- rhodochrosite (MnCO3): r2SCAN+U compression modulus 110 GPa [lab value: bulk modulus = 108 GPa (compression equation of state)]
- Co2Fe0.5Ta0.5Ga (Fm-3m), random alloy: r2SCAN formation energy per atom -0.28 eV per atom